Calculated properties

- BAl$_6$P$_6$As [R3m]: r2SCAN formation energy per atom -0.55 eV/atom
- WSSe [Cm]: r²SCAN+D3(BJ) formation energy per atom -0.79 eV/atom
- uranium platinum silicide (U$_3$Pt$_5$Si) [Ima2]: r2SCAN formation energy per atom -0.95 eV/atom
- barium uranate [Pbcm]: r2SCAN formation energy per atom -3.44 eV/atom [experiment: formation enthalpy = -1988 kJ/mol]
- Ca-Mg-Zn compound Ca$_3$MgZn$_3$ [Imm2]: r²SCAN+SOC (remark: doubtful: it includes the strain energy of another functional's geometry) formation energy per atom -0.18 eV/atom
- Sr-Ag-Al compound SrAg$_3$Al$_2$ [Cmcm]: r2SCAN formation energy per atom -0.28 eV/atom
- Sc-Mg-Zr compound Sc$_2$Mg$_3$Zr$_2$ [Cmmm]: r2SCAN formation energy per atom 0.04 eV/atom
- BeSrSbH [P3m1]: r2SCAN formation energy per atom -0.73 eV/atom
- RuFrCl$_2$F$_4$ [P-1]: HSE06 (remark: not the ground state) formation energy per atom -1.83 eV/atom
- magnesium platinum silicide (Mg$_8$PtSi$_2$) [C2/m]: r2SCAN formation energy per atom -0.25 eV/atom
- ordered Ba$_{0.25}$Sr$_{0.75}$O [Cmmm]: r2SCAN formation energy per atom -2.90 eV/atom
- HfV2Ga4 [I4/mmm]: r2SCAN formation energy per atom -0.44 eV/atom
- sodium chlorate [P2$_1$3]: HSE06+D3 formation energy per atom -0.71 eV/atom [experiment: formation enthalpy = -358.6 kJ/mol (298 K)]
- K$_2$Zn$_3$Se$_4$O$_{12}$ [C2/c]: r2SCAN formation energy per atom -1.33 eV/atom
- La-Au-Al compound La$_3$AuAl$_3$ [C2/m]: r2SCAN formation energy per atom -0.56 eV/atom
- Mg-Zr-Ag compound Mg$_3$ZrAg$_2$ [P4/mmm]: r2SCAN formation energy per atom -0.12 eV/atom